DFT results

[HSE06] triclinic Sc2Si4O11 [P-1]: calculated direct band gap = 6.71 eV
[r²SCAN+U] AuCrF6 [R-3]: calculated band gap E_g = 1.13 eV
[r2SCAN] Sc2IrPt3Sn4 [P-4m2]: N(E_F) including spin-orbit coupling = 0.56 per eV per atom
[LAK] Pt2CuAl [P4/mmm]: V/N = 14.2 Å3/atom
[MS0] rhombohedral TlPF6 [R-3m]: V/N = 14.9 Å3/atom [experimental value: TlPF6 (Pa-3): volume 15.64 Å³/atom (diffraction)]
[PBE0] monoclinic ZrO2, nitrogen–scandium complex (N_O–Sc_Zr) (remark: N_O–Sc_Zr(+4) may not be converged): binding energy E_b (positive = bound) for (N_O-Sc_Zr)^4+ formed from N_O^5+ + Sc_Zr^- = 1.46 eV
[r2SCAN] hexagonal TaInSe2 [P-6m2]: C_abs/V of a small sphere in water (400–700 nm) = 18 μm²/μm³, C_abs/V of a small sphere in water (700–1350 nm) = 9.6 μm²/μm³
[r²SCAN+SOC] orthorhombic BeBr2 [Ibam], electrons as charge carriers: Seebeck coefficient S at T = 600 K and doping concentration 1e+18 cm⁻³ = -533 μV K⁻¹, Seebeck coefficient S at T = 600 K and doping concentration 1e+19 cm⁻³ = -339 μV K⁻¹, Seebeck coefficient S at T = 600 K and doping concentration 1e+20 cm⁻³ = -175 μV K⁻¹, Seebeck coefficient S at T = 600 K and doping concentration 1e+21 cm⁻³ = -87 μV K⁻¹